When InNi6Pd8 (Fmmm, No. 69) (temperature: 300) is calculated with PET-OMat, anharmonic (SCPH), at 300 K, on a structure that the potential relaxed and DFT didn't, the MLIP-based SCPH volume V at T = 300 K is 14.03 Å³/atom and the MLP-based SCPH phonon entropy S_ph at 300 K is 525 J/(mol K).

We ran PET-OMAD, anharmonic (SCPH), at 300 K, on a structure that the potential relaxed and DFT didn't on As4Sr3 (Fdd2, No. 43) (temperature: 300) and found that its MLIP-based SCPH volume V at T = 300 K is 28.13 Å³/atom and its MLP-based SCPH phonon entropy S_ph at 300 K is 282.1 J/(mol K). Measurements on it find a volume of 28.30 Å³/atom (diffraction).

When SSc2Se2 (C2/m, No. 12) (temperature: 300) is calculated with PET-OMAD, anharmonic (SCPH), at 300 K, on a structure that the potential relaxed and DFT didn't, the MLIP-based SCPH volume V at T = 300 K is 22.45 Å³/atom and the MLP-based SCPH phonon entropy S_ph at 300 K is 156.5 J/(mol K).

When bismuth pyrotitanate (Bi2Ti2O7) (P21, No. 4) (temperature: 300) is calculated with PET-MAD, anharmonic (SCPH), at 300 K, on a structure that the potential relaxed and DFT didn't, the MLIP-based SCPH volume V at T = 300 K is 12.88 Å³/atom and the MLP-based SCPH phonon entropy S_ph at 300 K is 248 J/(mol K).

When Ag4BaGe2 (R-3m, No. 166) (temperature: 300) is calculated with PET-MAD, anharmonic (SCPH), at 300 K, on a structure that the potential relaxed and DFT didn't, the MLIP-based SCPH volume V at T = 300 K is 22.45 Å³/atom and the MLP-based SCPH phonon entropy S_ph at 300 K is 319.2 J/(mol K).

We ran PET-MAD, anharmonic (SCPH), at 300 K, on a structure that the potential relaxed and DFT didn't on Cd3Cu7Ni5Sc3 (P63mc, No. 186) (temperature: 300) and found that its MLIP-based SCPH volume V at T = 300 K is 13.93 Å³/atom and its MLP-based SCPH phonon entropy S_ph at 300 K is 594 J/(mol K).

We ran PET-MAD, anharmonic (SCPH), at 300 K, on a structure that the potential relaxed and DFT didn't on GeN2Ti3 (P63/mmc, No. 194) (temperature: 300) and found that its MLIP-based SCPH volume V at T = 300 K is 11.77 Å³/atom and its MLP-based SCPH phonon entropy S_ph at 300 K is 117.6 J/(mol K).

We ran PET-MAD, anharmonic (SCPH), at 300 K, on a structure that the potential relaxed and DFT didn't on Li2PbGeS4 (I-42m) (temperature: 300) and found that its MLIP-based SCPH volume V at T = 300 K is 21.45 Å³/atom and its MLP-based SCPH phonon entropy S_ph at 300 K is 248.0 J/(mol K).

When ordered Cd0.8Zn0.2O (Cmc21, No. 36) (temperature: 300) is calculated with PET-OMAD, anharmonic (SCPH), at 300 K, on a structure that the potential relaxed and DFT didn't, the MLIP-based SCPH volume V at T = 300 K is 15.20 Å³/atom and the MLP-based SCPH phonon entropy S_ph at 300 K is 57.4 J/(mol K).